Computed values

ZnCo4O5 in I-4 by PBE+U → volume 12.3 Å³/atom
wurtzite HgS in P63mc, (11-20) surface, 6.2 Å film by DFT (PBEsol) (remark: doubtful: the cells may differ in a second way, such as a distortion that only some of them made, so their differences needn't come from the stated change) → surface ionization energy 5.75 eV [measured: HgS (phase not stated): surface ionisation energy = 5.9 eV (photoelectric threshold)]
Fe3Br2Cl6 in P1 by r2SCAN meta-GGA → formation energy -0.98 eV/atom
ScTe2Tl in R-3m, temperature: 600, bands: hse06, carriers: electrons, doping: 19 by strained cells' levels (r2SCAN, without spin-orbit coupling) → electrons' deformation potential 1.2 eV
AsMnO6V in P312 by r2SCAN+U → volume 10.5 Å³/atom
O5SnZr2 in P2_1/c by r2SCAN meta-GGA → density 5.92 g/cm³, cohesive energy 6.74 eV/atom
Ag2AlSc in Fm-3m by PBEsol with the coupling to phonons → Sommerfeld coefficient γ 5.07 mJ/(mol K²)
MgPt in P2_13 by DFT (PBEsol) → formation energy -0.67 eV/atom [measured: formation enthalpy = -157 kJ/mol (at 298 K, by solution calorimetry)]
AlGa2N3 in P3m1, under biaxial strain of +3% in the (0001) plane by r2SCAN meta-GGA → electron effective mass 0.19 m_e
sodium lanthanum titanate in R32 by r2SCAN meta-GGA → density 5.10 g/cm³, cohesive energy 6.45 eV/atom
CuPuSn in Pnma by r2SCAN meta-GGA → magnetic moment 0.00 μB/atom
bcc vanadium by r2SCAN meta-GGA (remark: doubtful) → resistivity at 300 K 32.8 μΩ cm [measured: resistivity = 20.1 μΩ cm (298 K)]
germanium monotelluride in Pnma by r2SCAN+rVV10 → magnetic moment 0.00 μB/atom
Ag2Cl4Zn in Fddd by r2SCAN+D4 → magnetic moment 0.00 μB/atom
RbLiBe2F6 in P1 by r2SCAN+rVV10 → density 2.92 g/cm³, cohesive energy 4.93 eV/atom
Li3Ni2SbO6 in C2/m, double counting: following, kelvin: 600 by PBEsol+DMFT at 600 K, paramagnetic → paramagnet's gap by DMFT 4.3 eV, paramagnet's largest lasting local moment along one axis by DMFT 1.9 μB, largest instantaneous local moment along one axis by DMFT 1.92 μB
LiSeO3F in P1 by HSE06 hybrid DFT → theoretical band gap 6.02 eV
AsI2In3Se2 in Imm2 by r2SCAN meta-GGA → electronic permittivity by r2SCAN 6.55
potassium ditelluride in P-62m by r2SCAN+rVV10 → electron effective mass 0.25 m_e
HfMo3N4 in P-3m1 by SevenNet-0 (machine-learned potential) → lowest optical phonon at the zone centre (negative if imaginary) 62.33 cm⁻¹
As2RaZn2 in I4/mmm by r2SCAN+rVV10 → volume 23.5 Å³/atom
scandium niobate in Pnc2 by r2SCAN meta-GGA → formation energy -3.35 eV/atom
3R-niobium disulphide in R3m, two-dimensional structure, 2-layer by PBE+D3(BJ) → cleavage energy 0.57 J/m2
F30MgV4Zr5 in P-1 by r2SCAN+U → magnetic moment 0.00 μB/atom